compound, space group, method, result, measured
L12 TaRh3, -, DFT (PBEsol), volume 14.2 Å³ per atom, volume 14.38 Å³/atom (diffraction)
HgBeS2, #33, r2SCAN meta-GGA, energy above hull 44 meV/atom; cohesive energy 3.23 eV/atom; density 5.90 g/cm³; formation energy with spin-orbit coupling -0.695 eV/atom, -
Ni2Pd4Pt3, #65, r2SCAN meta-GGA, bulk modulus 213 GPa, -
MgB2O(OH)6, P42/n, r2SCAN meta-GGA, formation energy -1.81 eV per atom, -